Measurements on FeO (Fm-3m) find an ordered moment of 4.03 μB (for Fe, for the composition Fe₀.₉₉O, at 8 K, by neutron diffraction, on a powder). tetragonal iron(II) oxide (FeO) (#119) was studied in r2SCAN+U, where its largest atomic moment equals 3.30 μB, its magnetisation equals 0.00 T and its lead of parallel spins over the best other order equals -127 meV per magnetic atom. Within r2SCAN+U, monoclinic SrLa2MnO6 (#15) is found to have a largest atomic moment of 2.62 μB, a magnetisation of 0.00 T and a lead of parallel spins over the best other order of -2 meV per magnetic atom. tetragonal ScHf4GaSb2 (#140) was studied in r2SCAN+rVV10, where its largest atomic moment equals 0.21 μB, its magnetisation equals 0.02 T, its size of the spin polarisation at Fermi level equals 12 % and its lead of parallel spins over the best other order equals 25 meV per magnetic atom. Bi5CoFe4O15 (P1) was studied in r2SCAN+U, where its largest atomic moment equals 3.76 μB, its magnetisation equals 0.00 T and its lead of parallel spins over the best other order equals -149 meV per magnetic atom.